Simulation summary

Crystal & Space group & System & Theory & Remark & Result & expt. \\
\hline
Ba2YTaO6 & Fm-3m & - & r2SCAN+D3 & - & calculated bandgap 4.02 eV & band gap = 4.6 eV (powder, diffuse reflectance) \\
Sr2FeGaO5 & Cmc2_1 & - & r2SCAN+U & - & convex hull distance ΔE_hull 74 meV per atom; mass density 5.34 g cm⁻³ & - \\
SrScSi4N7 & P63mc & - & r2SCAN shifted to the HSE06 gap & - & long-wavelength refractive index 2.14; ion-clamped dielectric constant 4.59; optical constant n at 589 nm 2.19; long-wavelength Δn 0.008; birefringence at 589 nm 0.010; Abbe value 32 & - \\
zinc-blende GaP & - & defect pair of an O atom occupying a P lattice site and a S atom occupying a P lattice site & hybrid DFT (HSE06) & - & metastable (2+/+) charge transition level above the VBM 1.10 eV; metastable (2+/+) charge transition level below the CBM 1.13 eV & - \\
PrNiPbH2 & P6_3/mmc & - & DFT (r2SCAN) & - & cell volume per atom 14.9 Å³ per atom & - \\
vertical PtTeS/MoTeS heterostructure of monolayers & - & - & r2SCAN+rVV10 & - & binding energy per unit area 16.9 meV/Å²; vertical distance between the layers 3.22 Å; dipole-induced potential step at the interface 0.124 eV & - \\
Ca2Pd3In & R-3m & - & hybrid DFT (HSE06) & - & lowest zone-center optical phonon frequency (negative if imaginary) 69.63 cm⁻¹ & - \\
Rb4ZnSb2 & R-3m & - & r2SCAN+rVV10 & - & shear modulus of elasticity 5.1 GPa; modulus of elasticity 13.6 GPa; ν 0.33; mass density 3.33 g cm⁻³; bulk modulus 13.0 GPa; universal anisotropy factor AU 2.5 & - \\
CdAlSbTe & R3m & vacancy on the Sb sublattice & r2SCAN+rVV10 with HSE06 band edges & further charges may be stable & full width at half maximum of the emission band at 300 K for hole capture at charge -2 0.24 eV & - \\
K3Co(CN)6 & P2_1/c & - & DFT (r2SCAN) & - & convex hull distance ΔE_hull 49 meV per atom; cohesive energy 5.34 eV atom⁻¹; mass density 1.92 g cm⁻³ & density = 1.91 g/cm³ (298 K) \\
ZnGa4As4S & R3m & H interstitial defect & hybrid DFT (HSE06) & - & (+/-) charge transition level above the VBM 0.84 eV; (+/-) charge transition level below the CBM 0.58 eV & - \\
monoclinic ZrO2 & P21/c & Ru on Zr's site & r2SCAN with HSE06 band edges & further charges may be stable & number of unpaired electrons in the +4 charge state 0.00; number of unpaired electrons in the +3 charge state 1; number of unpaired electrons in the +2 charge state 2; number of unpaired electrons in the +1 charge state 3; number of unpaired electrons in the -1 charge state 1; number of unpaired electrons in the -2 charge state 0.00 & - \\